Computed values

Within GGA-PBEsol, TaSi2 (space group Fddd) (+4.5% shear strain between [100] and [001]) is found to have a lowest zone-center optical phonon frequency (negative if imaginary) of 142.1 cm-1.
Within rev-vdW-DF2, a sheet of PdSeS (space group P3m1, #156) (2 layers) is found to have a N(E) within ~0.2 eV of EF of 0.383 states/eV per atom.
SnCdSeTe (space group P4mm, #99) was studied in LDA, where its lowest zone-center optical phonon frequency (negative if imaginary) equals 26.21 cm-1.
Within r2SCAN+rVV10 with HSE06 band edges, half-Heusler ThNiSn(110) with a cubic KBr(110) overlayer, lattice match 3 is found to have a valence-band edge of the film above that of the substrate of -4.59 eV and a conduction-band edge of the film above that of the substrate of 0.689 eV.
Within r2SCAN+rVV10, the perovskite Ti3AlC(100)/cubic SrMg(100) interface is found to have a work of separation W_sep of 2.00 J/m^2, a minimum distance across the interface d_min of 2.12 Å and a V_CPD of 0.912 eV.
fluorite-type SrF2 was studied in revPBE, where its polycrystalline shear modulus G equals 29.0 GPa, its isotropic modulus of elasticity E equals 74.2 GPa, its ν (polycrystalline) equals 0.281, its elastic modulus C11 equals 107 GPa, its elastic modulus C12 equals 31.6 GPa and its elastic modulus C13 equals 31.6 GPa. Experimentally, it has a shear modulus of 35 GPa (cubic, polycrystal, 293 K), a Young's modulus of 89 GPa, a Poisson's ratio of 0.287 (300 K, Hill average of single-crystal elastic constants), a C11 of 124 GPa and a C12 of 45 GPa (cubic, single crystal, 298 K).
A Co_Ca center in Ca3N2 (space group R-3c, #167) was studied in r2SCAN with HSE06 band edges, where its (2+/3+) triple donor level above the valence band equals 0.40 eV, its (2+/3+) triple donor level below the conduction band equals 1.31 eV, its (+/2+) double donor level above the valence band equals 0.63 eV, its (+/2+) double donor level below the conduction band equals 1.09 eV, its (0/+) donor level above the valence band equals 1.05 eV and its (0/+) donor level below the conduction band equals 0.66 eV.
CdZn4Te4Se (space group Imm2) was studied in r2SCAN with spin–orbit coupling, where its undoped thermopower S at 900 K with relaxation time inversely proportional to the DOS equals -766 μV K⁻¹.
Y3PdAg2 (space group P4/mmm, #123) was studied in PET-OMat-S (machine-learned potential), where its elastic modulus C44 equals 29.50 GPa, its νH equals 0.367, its longitudinal wave velocity of the polycrystalline aggregate equals 3.700 km/s, its shear sound speed (polycrystalline) equals 1.698 km/s and its θD^el equals 199.3 K.
Pb5CdSeTe5 (space group P3m1, #156) was studied in GGA-PBEsol, where its volume per atom equals 31 Å³ per atom.
a vertical BN/WSSe heterostructure of monolayers was studied in HSE06 with r2SCAN's spin-orbit shift, where its calculated band gap Eg of the bottom layer equals 1.90 eV and its calculated band gap Eg of the top layer equals 5.65 eV.
KCoNpS3 (space group P21/m, #11) was studied in r²SCAN, where its Np 5f-band center vs. EF (occupied states) equals -1.25 eV, its 3p orbital population per S atom (occupied states) equals 4.7 and its S 3p-band center vs. EF (occupied states) equals -3.46 eV.
Within r2SCAN+rVV10, AlPSe2S2 (space group P1, #1) is found to have an energy spacing of the two uppermost valence bands of 0.47 eV.
Within HSE06, the (10-1) surface of Al8O5(BO4)(BO3)3 (space group C2/m) (ending in 4 O over Al, half a plane of Al2O2B4 and O, from the bulk band edges) is found to have a surface EA of 3.6 eV.
Within r²SCAN, La2Ni3RuP4 (space group P-4m2) is found to have an elastic shear modulus of 76.2 GPa, a Young's modulus (Y) of 194 GPa, a Poisson's coefficient ν of 0.27, a theoretical density of 7.15 g cm⁻³, an incompressibility K of 142 GPa and an elastic anisotropy index Aᵁ of 0.26.
Within r²SCAN, SrNb4O6 (space group P4/mmm) is found to have an average net Bader charge per Sr atom of 1.66 e, an average net Bader charge per Nb atom of 1.58 e and an average net Bader charge per O atom of -1.33 e.